DFT results

CsCl-type TaMo by DFT (r2SCAN) → electron-phonon coupling constant λ 0.273, average distance an electron travels between collisions at 300 K 15.48 nm
Li3In2 (R-3m), shear strain of +4.5% between the [1-100] and [0001] directions by DFT (PBEsol) → electron-phonon coupling constant λ 0.319, average distance an electron travels between collisions at 300 K 14.66 nm
fluorite-type purple plague by DFT (r2SCAN) → electron-phonon coupling constant λ 0.351, average distance an electron travels between collisions at 300 K 18.36 nm
rock salt tantalum carbide (Fm-3m) by DFT (r2SCAN) → electron-phonon coupling constant λ 0.976, average distance an electron travels between collisions at 300 K 3.641 nm; vs experiment: electron–phonon coupling constant 0.62
face-centered cubic hafnium by DFT (PBEsol) → electron-phonon coupling constant λ 1.095, average distance an electron travels between collisions at 300 K 2.366 nm; vs experiment: Hf (P63/mmc): electron–phonon coupling constant 0.34 (by McMillan's formula)
LuAl2 (Fd-3m), on the lattice of LaAl2 by DFT (r2SCAN) → electron-phonon coupling constant λ 0.477, average distance an electron travels between collisions at 300 K 5.846 nm
fcc rhenium by DFT (r2SCAN) → electron-phonon coupling constant λ 0.889, average distance an electron travels between collisions at 300 K 4.126 nm; vs experiment: Re (phase not stated): electron–phonon coupling constant 0.46 (by McMillan's formula, from Tc and Debye temperature, mu* = 0.13)
D022 niobium trialuminide, +2% strain applied along the [110] axis by DFT (r2SCAN) (remark: doubtful) → electron-phonon coupling constant λ 0.078, average distance an electron travels between collisions at 300 K 47.77 nm
Pt (Fm-3m) by DFT (r2SCAN) → electron-phonon coupling constant λ 0.696, average distance an electron travels between collisions at 300 K 5.072 nm; vs experiment: electron–phonon coupling constant 0.6 (empirical, from tunnelling, Tc and specific heat)
hcp potassium by DFT (PBEsol) (remark: doubtful) → electron-phonon coupling constant λ 0.126; vs experiment: K (Im-3m): electron–phonon coupling constant 0.11 (point-contact (transport-like) lambda, free-electron model, point-contact spectroscopy)
B2 YMg by DFT (PBEsol) → electron-phonon coupling constant λ 0.528, average distance an electron travels between collisions at 300 K 2.670 nm
B1 lanthanum monotelluride by DFT (r2SCAN) (remark: doubtful) → electron-phonon coupling constant λ 0.497
L12 zirconium trialuminide (Pm-3m) by DFT (r2SCAN) (remark: doubtful) → electron-phonon coupling constant λ 0.401
L12 scandium trialuminide, -3% biaxial strain parallel to (110) by DFT (PBEsol) → electron-phonon coupling constant λ 0.189, average distance an electron travels between collisions at 300 K 23.59 nm
ZrMo2 Laves phase, under 5 GPa by DFT (PBEsol) → electron-phonon coupling constant λ 0.293, average distance an electron travels between collisions at 300 K 9.710 nm
NbB (Cmcm), on the lattice of WB by DFT (PBEsol) → electron-phonon coupling constant λ 0.202, average distance an electron travels between collisions at 300 K 22.60 nm
NaCl-type scandium phosphide by DFT (PBEsol) → electron-phonon coupling constant λ 0.118, average distance an electron travels between collisions at 300 K 30.56 nm
TiP (titanium phosphide) (P6_3/mmc) by DFT (r2SCAN) (remark: doubtful) → electron-phonon coupling constant λ 0.357
rhombohedral antimony, +2% equibiaxial strain in (10-10), other strain components zero by DFT (PBEsol) (remark: doubtful) → electron-phonon coupling constant λ 0.155, average distance an electron travels between collisions at 300 K 29.32 nm
L12 YIn3 by DFT (PBEsol) → electron-phonon coupling constant λ 0.473, average distance an electron travels between collisions at 300 K 9.609 nm
CrB-type nickel monoboride, -1.6% biaxial strain parallel to (100) by DFT (PBEsol) → electron-phonon coupling constant λ 0.189, average distance an electron travels between collisions at 300 K 13.49 nm
CsCl-type ZrRu by DFT (r2SCAN) → electron-phonon coupling constant λ 0.158, average distance an electron travels between collisions at 300 K 35.29 nm
fcc iridium, under 2.5 GPa by DFT (r2SCAN) → electron-phonon coupling constant λ 0.420, average distance an electron travels between collisions at 300 K 8.795 nm; vs experiment: Ir (fcc, Fm-3m) at ambient pressure: electron–phonon coupling constant 0.35
Cu3Au-type NbIr3 by DFT (r2SCAN) → electron-phonon coupling constant λ 0.224, average distance an electron travels between collisions at 300 K 20.23 nm
B2 MgLa, +2% strain applied along the [001] axis by DFT (r2SCAN) (remark: doubtful) → electron-phonon coupling constant λ 0.654
rock salt indium monotelluride by DFT (r2SCAN) → electron-phonon coupling constant λ 0.801, average distance an electron travels between collisions at 300 K 5.201 nm; vs experiment: electron–phonon coupling constant 0.63 (cubic rocksalt, by McMillan's formula, specific heat with McMillan formula)
ZrC (zirconium carbide) (Fm-3m), keeping the TiC lattice by DFT (PBEsol) → electron-phonon coupling constant λ 0.124, average distance an electron travels between collisions at 300 K 54.72 nm
TaW (Pm-3m), superlattice, 1/1 stacking by DFT (PBEsol) → electron-phonon coupling constant λ 0.406, average distance an electron travels between collisions at 300 K 12.54 nm
C15 HfW2 (Fd-3m) by DFT (PBEsol) → electron-phonon coupling constant λ 0.212, average distance an electron travels between collisions at 300 K 15.16 nm
C15 Rh2La (Fd-3m) by DFT (r2SCAN) → electron-phonon coupling constant λ 0.323, average distance an electron travels between collisions at 300 K 6.673 nm
ZrLi (Pm-3m), keeping the ZrRu lattice by DFT (PBEsol) → electron-phonon coupling constant λ 0.708, average distance an electron travels between collisions at 300 K 3.026 nm
CsCl-type PdIn by DFT (PBEsol) → electron-phonon coupling constant λ 0.549, average distance an electron travels between collisions at 300 K 7.893 nm